Experimental results

Measurements on Hf (β, bcc, Im-3m, 2 atoms per cell, above 1743 C) yield a cell volume V of 47.05 Å³. By experiment, one obtains for ZrPd3 (P63/mmc, Z = 4) a cell volume V of 251.9 Å³. By experiment, one obtains for CsScCl3 (2H hexagonal perovskite (CsNiCl3 type), P63/mmc, Z = 2) a cell volume V of 282.8 Å³. Measurements on LiIn (NaTl type, Fd-3m, Z = 8, powder, 200 K, X-ray Guinier diffraction) yield a cell volume V of 311.8 Å³. Measurements on Ni2B (CuAl2 type (C16), I4/mcm, Z = 4, X-ray diffraction) yield a cell volume V of 105.7 Å³. By experiment, one obtains for Ca2FeCuSeO3 (P4/nmm, Z = 2, 300 K, synchrotron powder X-ray diffraction) a cell volume V of 228.7 Å³. Measurements on CuI (marshite, F-43m, Z = 4) yield a cell volume V of 222.4 Å³. By experiment, one obtains for H10C5N2O2 (P212121, 76 atoms per cell, diffraction) a cell volume V of 691.2 Å³. By experiment, one obtains for Ni3Sn (P63/mmc, 8 atoms per cell, diffraction) a cell volume V of 103.1 Å³. Measurements on MgPb2TeO6 (cubic, Fm-3m, 40 atoms per cell, 220 K) yield a cell volume V of 508.9 Å³. Measurements on Gd2SO2 (P-3m1, Z = 1, 293 K, diffraction) yield a cell volume V of 85.73 Å³. By experiment, one obtains for PbTiO3 (tetragonal perovskite type, P4mm, Z = 1) a cell volume V of 62.78 Å³. Measurements on CdH9C5S3N2Cl (P-1, 42 atoms per cell, 293 K, diffraction) yield a cell volume V of 586.1 Å³. By experiment, one obtains for Ba2ZnReO6 (Fm-3m, 40 atoms per cell, 300 K, synchrotron X-ray powder diffraction) a cell volume V of 532.6 Å³. By experiment, one obtains for CaAu2 (Imma, Z = 4, diffraction) a cell volume V of 262.5 Å³. Measurements on K2LiAlF6 (Fm-3m, Z = 4, diffraction) yield a cell volume V of 482.3 Å³.